HSE06 gives Ba1 H6 Pt1 (R-3m) a calculated band gap of 3.7 eV.

HSE03 gives a (010) film of Sc3Sb2Te (about 12 Å thick ({110} on the underlying cubic axes), with Bi for the outermost Sb) a calculated band gap of 0.0 eV.

r2SCAN predicts that the (010) face of Al1 O8 Sc1 Ta2 (Cmmm) (10.1 Å film) has a calculated band gap of 2.6 eV.

HSE06 gives As1 Ba1 Co2 P1 (I4mm) a calculated band gap of 0.0 eV.

DD-r2SCANH gives Sr5SSe4 (I4/mmm) (at 4 GPa) a calculated band gap of 3.7 eV.

r2SCAN gives Dy2 Rh1 Si3 (P63/mmc) (remark: 4f levels left out) a calculated band gap of 0.0 eV.

HSE06 predicts that Pb2O3 (Pnma) has a calculated band gap of 2.3 eV.

HSE06 predicts that As7 Bi1 In8 (F-43m) has a calculated band gap of 0.0 eV.

HSE06 predicts that Br8 Cs1 Ga2 Tl1 (R-3) has a calculated band gap of 4.4 eV.

r2SCAN+U gives Ba1 Co4 O12 Sr3 (P1) a calculated band gap of 1.5 eV.

HSE06 predicts that Al3 Ca1 Li1 N4 (I41/a) has a calculated band gap of 4.3 eV.

HSE06 gives stibnite Sb2S3 (Pnma) a calculated band gap of 1.8 eV. As measured, it has a band gap of 1.7 eV (orthorhombic stibnite, single crystal, optical absorption).